formula & space group & system & theory & remark & result & measured \\
\hline
Ge2Sb2Te5 & Cm & - & HSE06+SOC & - & smallest principal value of intrinsic σ/τ at room temperature 2.3 ×10¹⁸ per Ω m s; smallest principal value of intrinsic σ/τ at 600 K 3.9 ×10¹⁸ per Ω m s; smallest principal value of intrinsic σ/τ at 900 K 6.2 ×10¹⁸ per Ω m s & - \\
Ba3CdIrO6 & R-3c & - & r²SCAN & - & energy above hull (E$_{hull}$) 0.0 meV atom⁻¹; E$_{coh}$ 5.01 eV/atom; calculated density 7.60 g/cm^3; formation energy with SOC -2.172 eV/atom & - \\
Ca$_2$Bi$_2$O$_7$ & P3$_1$21 & - & r²SCAN & - & calculated density 6.54 g/cm^3; energy above the convex hull of competing phases -24 meV atom⁻¹; E$_{coh}$ 4.47 eV/atom & - \\
K$_2$MgSn$_2$S$_6$ & C2/m & at T = 600 K & r²SCAN+rVV10 & - & lattice thermal conductivity along the a axis 1.5 W/(m K); b-axis lattice thermal conductivity 1.4 W/(m K); lattice thermal conductivity along [001] 0.76 W/(m K) & - \\
Rh$_3$As$_2$ & P-4m2 & - & r²SCAN & - & Rh 4d projected DOS at the Fermi level (states/eV per Rh atom) 0.54; As 4s projected DOS at the Fermi level (states/eV per As atom) 0.054; As 4p projected DOS at the Fermi level (states/eV per As atom) 0.24 & - \\
MgPd$_{12}$Pt$_3$ & P4/mmm & - & r²SCAN & - & formation enthalpy -0.14 eV/atom & - \\
Sr3Rh2Pd2Sb4 & P-3m1 & - & r²SCAN+rVV10 & - & reflectance at a wavelength of 450 nm 43 %; reflectance at a wavelength of 550 nm 48 %; reflectance at a wavelength of 633 nm 50 %; reflectance at a wavelength of 650 nm 49 % & - \\
Ba$_2$SrTeO$_6$ & R-3 & - & r²SCAN & - & mean linear expansion coefficient α at 100 K 6.2 ppm/K; mean linear expansion coefficient α at 200 K 8.4 ppm/K; mean linear expansion coefficient α at room temperature 9.5 ppm/K; mean linear expansion coefficient α at 400 K 10.1 ppm/K; mean linear expansion coefficient α at 500 K 10.5 ppm/K & - \\
ZrAu2Al & P63/mmc & - & r²SCAN+SOC & - & near-Fermi-level density of states (DOS, window half-width ≈ 0.2 eV) 0.508 states/eV per atom & - \\
MnCrS$_4$ & P2/m & - & r²SCAN+rVV10 & - & absolute value of the nuclear quadrupole coupling constant of chromium 1.25 MHz; maximum chromium nuclear quadrupole resonance (NQR) frequency 0.658 MHz & - \\
VNi$_2$Ir & I4/mmm & - & r²SCAN & - & elastic shear modulus 115 GPa; Young modulus 301 GPa & - \\
SbCNS$_3$F$_6$ & P-1 & - & r²SCAN+rVV10 & - & calculated density 3.18 g/cm^3; energy above the convex hull of competing phases 87 meV atom⁻¹; E$_{coh}$ 3.85 eV/atom & - \\
cubic perovskite CsMgF$_3$ & - & - & r²SCAN & - & calculated density 4.82 g/cm^3; energy above the convex hull of competing phases 48 meV atom⁻¹; E$_{coh}$ 4.46 eV/atom & - \\
Li$_2$MgTi$_4$Pt$_4$In$_4$ & P-42m & - & r²SCAN & - & cell volume per atom 17.0 Å^3/atom & - \\
ordered Hg$_{0.5}$Zn$_{0.5}$S & Cm & - & r²SCAN+SOC & The undoped crystal's own electrons and holes change the coefficient by 10 μV/K or more up to 10¹⁸ per cm³ at 900 K, and the second set's often at heavier doping and lower temperature too. Those values hang on the gap, and on giving electrons and holes the same relaxation time. r2SCAN usually makes a gap too narrow. HSE06 gives these bands a gap of 1.52 eV & intrinsic conductivity per unit relaxation time (σ/τ) along the best-conducting principal axis at T = 600 K 0.00078 ×10¹⁸ per Ω m s; intrinsic conductivity per unit relaxation time (σ/τ) along the best-conducting principal axis at T = 900 K 0.026 ×10¹⁸ per Ω m s; undoped σ/τ along the second-best conducting axis at 600 K 0.00068 ×10¹⁸ per Ω m s; undoped σ/τ along the second-best conducting axis at 900 K 0.024 ×10¹⁸ per Ω m s; smallest principal value of intrinsic σ/τ at 600 K 0.00062 ×10¹⁸ per Ω m s; smallest principal value of intrinsic σ/τ at 900 K 0.022 ×10¹⁸ per Ω m s & - \\
C$_8$H$_5$CuN$_7$O$_2$ & P-1 & - & HSE06 & - & theoretical band gap energy E$_g$ of the free-standing monolayer 3.28 eV & - \\
CePd2Ge2 & I4/mmm & - & PBEsol & - & near-Fermi-level density of states (DOS, window half-width ≈ 0.4 eV) 2.072 states/eV per atom; spin polarization ratio near the Fermi energy 38.21 %; maximum local spin moment 0.501 Bohr magnetons & ordered moment = 0.85 μB (for Ce, at 1.8 K, by neutron diffraction, on a polycrystal) \\
ordered In$_{0.5}$Al$_{0.5}$Bi & P-4m2 & - & HSE06 & - & theoretical band gap 0.00 eV & - \\
Zr$_2$Ti$_2$GaC$_3$ & P6$_3$/mmc & - & r²SCAN & - & incompressibility 172 GPa & - \\
ThCd$_2$Sn & P4/mmm & - & r²SCAN & - & real part of the dielectric constant at a wavelength of 633 nm -11; absorptive part ε$_2$ of the complex permittivity for 633 nm light 16 & - \\
CsCaHfF$_7$ & Cmcm & - & r²SCAN & - & cell volume per atom 16.8 Å^3/atom & - \\
U$_2$Co$_2$Al & P4/mbm & (100)-oriented surface, thickness t = 3.5 Å & PBEsol & - & magnetic moment 0.31 μB per atom & - \\
AgAlSnSe4 & I-4 & - & r²SCAN+rVV10 & - & single-crystal elastic constant C11 48.4 GPa; single-crystal elastic constant C12 21.4 GPa; single-crystal elastic constant C13 32.1 GPa; single-crystal elastic constant C33 49.4 GPa; single-crystal elastic constant C44 24.1 GPa; single-crystal elastic constant C66 18.9 GPa & - \\
Ba2MnZn2As2O2 & I4/mmm & - & PBEsol & - & magnetic moment 0.51 μB per atom & - \\
Heusler TiCo$_2$Ge & - & - & PBEsol & - & lowest zone-center optical phonon frequency (negative if imaginary) 215.2 1/cm & - \\
Fe$_2$PtAu & P4/mmm & - & r²SCAN & - & EFG V$_{zz}$ (Fe) 5.30 ×10²¹ V/m²; η$_Q$(Fe) 0.00 & - \\
SnZnS$_2$ & P6$_3$mc & - & r²SCAN+rVV10 & - & lowest zone-center optical phonon frequency (negative if imaginary) 27.44 1/cm & - \\
YS & - & (001) film, about 11 Å thick, with Gd for the outermost Y & PBEsol & - & nearest-neighbor distance averaged over all atoms 2.695 Å; z$_{max}$ − z$_{min}$ of the atomic positions 8.492 Å; nearest-neighbour distance from a substitution site to the rest of the slab 2.654 Å & - \\
C$_8$H$_{14}$O$_{12}$Sr$_2$ & P2$_1$/c & - & HSE06 & - & theoretical min. direct gap 6.63 eV; theoretical fundamental gap including spin–orbit effects 6.59 eV & - \\
film of InSe (0001) [P6$_3$/mmc] on hexagonal Li$_3$P (0001) & - & - & r²SCAN+rVV10 & - & W$_{sep}$ 0.46 J m⁻²; shortest film–substrate distance 2.61 Å; interface dipole barrier 1.43 eV & - \\
wurtzite BeTe & - & - & r²SCAN & - & electron Fröhlich coupling constant 0.238; electron polaron stabilization energy 15 meV; polaron effective mass m*$_p$ (electron) 0.37 m_0; Fröhlich polaron coupling constant for holes 0.237; polaron binding energy for holes 15 meV; polaron mass for holes 0.61 m_0 & - \\
Be2SbI & I-42d & (100) surface & r²SCAN+rVV10 & perhaps lowered by a distortion & surface energy per unit area 0.57 J m⁻² & - \\